In the laboratory, CH3N5 (P-1, Z = 4, 150 K, diffraction) shows a unit cell volume of 349 Å³.
In the laboratory, Cs5SiP3 (Pnma, Z = 4, diffraction) shows a unit cell volume of 1310 Å³.
According to lab measurements, LaMnAsO (ZrCuSiAs type tetragonal, P4/nmm, 8 atoms per cell, 20 K, powder x-ray diffraction) has a unit cell volume of 152 Å³.
In the laboratory, Sc2O3 (cubic C-type (bixbyite), Ia-3, Z = 16) shows a unit cell volume of 955 Å³.
In the laboratory, Ba2AlH7 (C2/c, 80 atoms per cell, diffraction) shows a unit cell volume of 1130 Å³.
According to lab measurements, Cu2In (NiAs type, P63/mmc, 6 atoms per cell, composition may deviate from nominal) has a unit cell volume of 83 Å³.
According to lab measurements, Fe3Mo3N (Fd-3m, 112 atoms per cell, powder) has a unit cell volume of 1360 Å³.
According to lab measurements, KUH3SO8 (P21/c, Z = 4, diffraction) has a unit cell volume of 688 Å³.
According to lab measurements, Na2PdN4O8 (Pna21, 60 atoms per cell, diffraction) has a unit cell volume of 797 Å³.
According to lab measurements, HoRh4B4 (CeCo4B4 type, P42/nmc, 18 atoms per cell) has a unit cell volume of 207 Å³.
According to lab measurements, NaNd2OsO6 (P21/c, Z = 2, 294 K, diffraction) has a unit cell volume of 259 Å³.
In the laboratory, Ce5Ge2Rh (Pnma, Z = 4, diffraction) shows a unit cell volume of 880 Å³.
In the laboratory, Rb2KCoF6 (Fm-3m, Z = 4, powder, X-ray diffraction) shows a unit cell volume of 682 Å³.
In the laboratory, PuMn2 (MgCu2 type (C15), Fd-3m, 24 atoms per cell, Mn-rich limit) shows a unit cell volume of 383 Å³.
According to lab measurements, Ti2FeO5 (Cmcm, 32 atoms per cell, diffraction) has a unit cell volume of 372 Å³.
In the laboratory, H8C6SBr2O2 (P-1, Z = 4, 100 K, diffraction) shows a unit cell volume of 932 Å³.
According to lab measurements, Na2Ca2Ta3O10 (Ruddlesden-Popper n = 3, I4/mmm, Z = 2) has a unit cell volume of 433 Å³.
According to lab measurements, KCr(SO4)2 (P-3, 12 atoms per cell, 1.4 K, neutron powder diffraction) has a unit cell volume of 156 Å³.
According to lab measurements, Ga7Cs (R-3m, hexagonal axes, Z = 6) has a unit cell volume of 1100 Å³.
According to lab measurements, BaMn(CO3)2 (R-3m, hexagonal axes, Z = 3, powder X-ray diffraction) has a unit cell volume of 387 Å³.
According to lab measurements, H5C5NO (P41212, Z = 4, 295 K, diffraction) has a unit cell volume of 437 Å³.
In the laboratory, KAl11O17 (beta alumina, P63/mmc, Z = 2) shows a unit cell volume of 611 Å³.
According to lab measurements, AgI (zinc blende, F-43m, 8 atoms per cell) has a unit cell volume of 274 Å³.
In the laboratory, UCu5 (C15b, F-43m, 24 atoms per cell) shows a unit cell volume of 347 Å³.
According to lab measurements, NaNdTiO4 (P4/nmm, Z = 2, single crystal, single-crystal X-ray diffraction) has a unit cell volume of 181 Å³.
In the laboratory, ThTl3 (L12, Pm-3m, 4 atoms per cell, 298 K, X-ray powder diffraction) shows a unit cell volume of 107 Å³.
According to lab measurements, CeCuSn (P63/mmc, Z = 2, diffraction) has a unit cell volume of 143 Å³.
In the laboratory, BaO (Fm-3m, 8 atoms per cell, 298 K, stoichiometric, X-ray back-reflection camera) shows a unit cell volume of 170 Å³.
According to lab measurements, CaH12C4O10 (P-1, 54 atoms per cell, 298 K, diffraction) has a unit cell volume of 486 Å³.
According to lab measurements, K3NaMnCl6 (R-3c, hexagonal axes, Z = 6, diffraction) has a unit cell volume of 1770 Å³.
According to lab measurements, V2PC (P63/mmc, 8 atoms per cell) has a unit cell volume of 90 Å³.
According to lab measurements, ScAuSn (F-43m, 12 atoms per cell, X-ray diffraction) has a unit cell volume of 264 Å³.